compound  symmetry  case  experimental value  theory  average volume per atom [Å³ per atom]
TiTaZn  I4mm  -  -  r2SCAN  16.4
germanium carbide  R3̄m  -  -  PBEsol  12.3
alpha-cristobalite germanium dioxide  P4₁2₁2  -  GeO2 (P42/mnm): volume 9.22 Å³/atom (diffraction)  r2SCAN  14.7
Cu2PtCl6  R-3  -  -  r2SCAN+rVV10  20.9
Al₂NP  R3m  -2.4% (0001) biaxial strain  -  vdW-DF-C09  14.7
KOH·4H2O  Cm  -  KH9O5 (P21/c): volume 9.34 Å³/atom (diffraction)  optB86b-vdW  8.1
MgAl₂Cl₆  R3̄  -  -  r2SCAN+rVV10  26.0
TaMoCS  P3m1  -  -  r2SCAN  12.9
C₅H₇S₂Cl  C2/c  -  -  r2SCAN+D4  12.4
Re5FeSn2  Amm2  at 15 GPa  -  MACE-MPA-0 (machine-learned potential)  14.7
SnGeO4  I-4m2  -4.5% biaxial strain in the (100) plane  -  PBEsol  11.4
Au₃Pb  Pm3̄m  -  -  r2SCAN  20.4